Simulation summary

| Compound | Space group | Theory | RPA atomic volume [A^3/atom] | measured |
|---|---|---|---|---|
| cubic magnesium hexafluorozirconate | - | the RPA on the volume (on PBEsol's orbitals) | 15.93 | - |
| Fr5I3BrCl | P4mm | the RPA on the volume (on PBEsol's orbitals) | 44.59 | - |
| Fr2CsTe2 | No. 166 | the RPA on the volume (on PBEsol's orbitals) | 52.38 | - |
| NaVN2 | No. 64 | the RPA on the volume (on PBEsol's orbitals) | 14.58 | - |
| Cs2PbSnTe4 | No. 121 | the RPA on the volume (on PBEsol's orbitals) | 40.82 | - |
| Fr2SnAs2 | No. 72 | the RPA on the volume (on PBEsol's orbitals) | 40.82 | - |
| Rb6Po2S | No. 139 | the RPA on the volume (on PBEsol's orbitals) | 47.99 | - |
| La2(CN2)NCl | No. 65 | the RPA on the volume (on PBEsol's orbitals) | 18.07 | volume 18.23 Å³/atom (293 K, diffraction) |
| Cs2PdI2Cl4 | No. 139 | the RPA on the volume (on PBEsol's orbitals) | 32.42 | volume 33.15 Å³/atom (diffraction) |
| LiTeO2Br | P21/m | the RPA on the volume (on PBEsol's orbitals) | 17.20 | - |
| KLaTe2 | No. 166 | the RPA on the volume (on PBEsol's orbitals) | 38.34 | volume 38.36 Å³/atom (diffraction) |